Computed values

According to HSE06 + spin-orbit coupling, p-type transport in ZnO (R3m, #160) has a Seebeck coefficient at 600 K and a carrier concentration of 1e+18 cm⁻³ of 745 μV K⁻¹, a Seebeck coefficient at 600 K and a carrier concentration of 1e+19 cm⁻³ of 546 μV K⁻¹, a Seebeck coefficient at 600 K and a carrier concentration of 1e+20 cm⁻³ of 350 μV K⁻¹ and a Seebeck coefficient at 600 K and a carrier concentration of 1e+21 cm⁻³ of 166 μV K⁻¹.

According to r²SCAN, BaPdInAl$_{2}$ (I4mm, #107) has a calculated energy gap of 0.0 eV.

At the r²SCAN level, NiSb$_{2}$ (Fm$\bar{3}$m, #225) shows a density of electronic states g(E) within roughly 0.2 eV on either side of the Fermi level of 0.331 states/eV per atom and a Fermi velocity averaged over the Fermi surface of 5.726 10⁵ m/s.

According to r²SCAN, Ir (Pm$\bar{3}$n, #223) has a formation energy of 0.6 eV per atom.

According to r2SCAN+rVV10, NaTlPaCl$_{6}$ (P$\bar{3}$1c, #163) has an energy above hull (E$_{hull}$) of 18 meV/atom, a cohesive energy of 4.04 eV per atom, a ρ of 3.91 g/cm³ and an E$_{form}$ (SOC) of -1.998 eV per atom.

At the GGA-PBEsol level, Ca$_{2}$CN$_{2}$O (R$\bar{3}$m, #166) shows a static dielectric constant ε$_{0}$ of 11.

At the r2SCAN+rVV10 level, C$_{13}$H$_{15}$NO$_{3}$ (P$\bar{1}$, #2) shows an energy above hull (E$_{hull}$) of 177 meV/atom, a cohesive energy of 4.87 eV per atom and a ρ of 1.41 g/cm³.

According to r2SCAN+U, AlCo2NaF8 (#10) has a net spin moment of 0.0 μB per atom.

At the r2SCAN+rVV10 with HSE06 band edges level, an antimony-on-zinc antisite ($\mathrm{Sb_{Zn}}$) in Ba$_{2}$ZnSb$_{2}$ (Ibam, #72) (Δμ at the growth limit of lowest defect ΔH$_{f}$) (remark: further charges may be stable) shows a defect formation energy with E$_{F}$ halfway between the VBM and CBM of 1.41 eV.

At the r²SCAN level, Cu$_{5}$PdS$_{4}$ (Pmmn, #59) shows a Bader partial charge averaged over Cu sites of 0.54 e, a Bader partial charge averaged over Pd sites of 0.22 e and a Bader partial charge averaged over S sites of -0.73 e.

According to r2SCAN+U+rVV10, V(NH$_{3}$)$_{3}$F$_{3}$ (P2$_{1}$/c, #14) has a principal component of the electric field gradient at the vanadium site of -11.4 ×10²¹ V/m², a V-site field-gradient asymmetry parameter of 0.24, a V quadrupolar coupling magnitude of 14.3 MHz and a max. NQR freq. (V) of 3.05 MHz.

According to r²SCAN, Ti$_{6}$Pt$_{5}$Cu (C2/m, #12) has a total DOS at the Fermi energy calculated with SOC of 0.66 per eV per atom and a binding energy per atom relative to free atoms (SOC included) of 5.63 eV per atom.

According to GGA-PBEsol, TiNbC (P$\bar{3}$m1, #164) (P$\bar{3}$m1 ordered phase, 25% dissimilar pairs) has an atomic volume of 13 Å³/atom.

At the r2SCAN+rVV10 level, C2H8Co3O10S2 (P21/c) shows an average volume of cobalt atoms by Bader partitioning of 9.4 Å³, an average volume of hydrogen atoms by Bader partitioning of 3.8 Å³, an average volume of carbon atoms by Bader partitioning of 8.8 Å³, an average volume of oxygen atoms by Bader partitioning of 14.2 Å³ and an average volume of sulfur atoms by Bader partitioning of 5.1 Å³.

At the r²SCAN level, Mg$_{7}$In$_{3}$ (C2/m, #12) shows a 5s-projected local density of states at the Fermi level per eV per indium atom of 0.073 and a 5p-projected local density of states at the Fermi level per eV per indium atom of 0.55.

According to r2SCAN+U, alpha-MnSO$_{4}$ has a principal component of the electric field gradient at the manganese site of -3.71 ×10²¹ V/m², a Mn-site field-gradient asymmetry parameter of 0.46, a Mn quadrupolar coupling magnitude of 29.6 MHz, a max. NQR freq. (Mn) of 8.54 MHz, a principal component of the electric field gradient at the sulfur site of 0.88 ×10²¹ V/m² and a S-site field-gradient asymmetry parameter of 0.80.

At the r2SCAN+rVV10 shifted to the HSE06 gap level, Cs$_{2}$TlHCl$_{6}$ (I4mm, #107) shows a threshold energy for direct absorption of 1 per micrometer of 3.43 eV, a calculated energy difference ΔE (absorption onset minus band gap) of 0.21 eV, a threshold energy for direct absorption of 10 per micrometer of 3.88 eV, an α at 589 nm (direct transitions only) of 0.00 per μm and a maximum theoretical PV efficiency for a 0.5-micrometer-thick absorber (direct absorption only) of 1.5 %.

According to HSE06, Mo substituting for Ti (next to 6 Al, 2 Cu and 4 Ti) in Ti6CuAl5 (Cmmm) (1 in 18) has a density of electronic states g(E) within roughly 0.4 eV on either side of the Fermi level of 0.580 states/eV per atom.

At the r2SCAN and r2SCAN+rVV10 level, As$_{2}$Te$_{2}$S (P$\bar{1}$, #2) shows a high-frequency relative permittivity of 11.4, an ionic permittivity of 2.32, an optical index n of 3.37, a Δn of 0.560, a R (below E$_{g}$) of 0.295 and an electronic polarizability of 27.4 Å³ per formula unit.

At the r2SCAN+rVV10 level, C7H9ClN4O4S (P-1) shows an electron effective mass along an axis tilted 7 degrees from [011] of 1.3 mₑ, a conduction-band effective mass 6° off the bc-plane normal of 3.1 mₑ and an electron effective mass along an axis tilted 5 degrees from [01$\bar{1}$] of 6.8 mₑ.

At the r²SCAN level, IrOF$_{4}$ (P$\bar{3}$c1, #165) shows an atomic volume of 14 Å³/atom.

At the a hybrid's calculation of manganese's light (HSE06 ΔSCF on r2SCAN+U's structure, scaled to measurement) level, TlCaBr3 (Pnma) shows a Mn²⁺ emission energy of 2.167 eV.

According to r²SCAN, AgInCr$_{4}$S$_{8}$ thiospinel has a vibrational free energy at 50 K of 44 meV/atom, a vibrational free energy at 100 K of 42 meV/atom, a vibrational free energy at 200 K of 29 meV/atom, a vibrational free energy at 298 K of 6 meV/atom, a vibrational free energy at 600 K of -103 meV/atom and a vibrational free energy at 1000 K of -306 meV/atom.

At the HSE06 level, Pd$_{3}$Al (Pm$\bar{3}$m, #221) shows a density of electronic states g(E) within roughly 0.2 eV on either side of the Fermi level of 0.444 states/eV per atom and a Fermi velocity averaged over the Fermi surface of 5.783 10⁵ m/s.